Computed values

With DFT-HSE06, we obtain for Rb2Te (rubidium telluride) (P63/mmc) a computed Eg^dir of 2.18 eV.
With r²SCAN+rVV10, we obtain for AgCoF6 (P-1) a computed Eg^dir of 0.53 eV.
With DFT-HSE06, we obtain for infinite-layer SrCuO2 (P4/mmm) a computed Eg^dir of 2.74 eV and a density of 5.75 g/cc. Experimentally, SrCuO2 (Cmcm) has a band gap of 1.42 eV (single crystal, 300 K, polarized absorption) and a density of 5.32 g/cm³ (single crystal, X-ray density).
With DFT-HSE06, we obtain for LiMo2S4F (P3m1) a computed Eg^dir of 2.07 eV.
Calculations on BeTiN2 (P-3m1) with r²SCAN+rVV10 yield a computed Eg^dir of 1.71 eV.
Calculations on CaSbO2I (Cmcm) with r²SCANh yield a computed Eg^dir of 4.13 eV, a density of 5.20 g/cc and an E_compound − E_competing phases of -35 meV atom⁻¹.
Calculations on MgPdF4 (I4/mcm) with DFT-HSE06 yield a computed Eg^dir of 3.22 eV.
With DFT-HSE06, we obtain for CuInSiS4 (I-4) a computed Eg^dir of 2.80 eV.
Calculations on sulvanite-type copper tantalum telluride with DFT-HSE06 yield a computed Eg^dir of 2.25 eV.
Calculations on FeTi2O5 (Cc) with r²SCAN+U yield a computed Eg^dir of 1.59 eV.
With DFT-HSE06, we obtain for Ba3InS4Cl (I4/mcm) a computed Eg^dir of 3.98 eV.
Calculations on AgRh(CO3)2 (P-31c) with DFT-HSE06 yield a computed Eg^dir of 3.49 eV.
Calculations on TlAlO2 (Fd-3m) with DFT-HSE06 yield a computed Eg^dir of 3.71 eV.
Calculations on KIn4Cl5 (I-4) with DFT-HSE06 yield a computed Eg^dir of 2.97 eV.
With r²SCANh, we obtain for Na2FeO4 (Cmcm) a computed Eg^dir of 2.88 eV and a density of 2.96 g/cc.
Calculations on NaN3 (sodium azide) (R-3m) with DFT-HSE06 yield a computed Eg^dir of 5.81 eV.
With DFT-HSE06, we obtain for NaHS (P21/m) a computed Eg^dir of 4.42 eV.
With DFT-HSE06, we obtain for RbPaS3 (Cmcm) a computed Eg^dir of 2.56 eV.
Calculations on K3Na2Se4I (R3m) with DFT-HSE06 yield a computed Eg^dir of 1.88 eV.
With DFT-HSE06, we obtain for β-silver iodide a computed Eg^dir of 2.53 eV. When it is measured, the band gap is 2.8 eV.
Calculations on YMgS2F (P4/nmm) with DFT-r2SCAN yield a computed Eg^dir of 1.33 eV.
With r²SCAN+rVV10, we obtain for Zn3In2S6 (P3m1) (non-spin-polarized) a computed Eg^dir of 0.76 eV. Measurements on Zn3In2S6 (P3m1) find a band gap of 2.8 eV (optical absorption).
With DFT-HSE06, we obtain for RbLiSe (P4/nmm) a computed Eg^dir of 3.45 eV.
With DFT-HSE06, we obtain for WSiO5 (P4/n) a computed Eg^dir of 4.97 eV.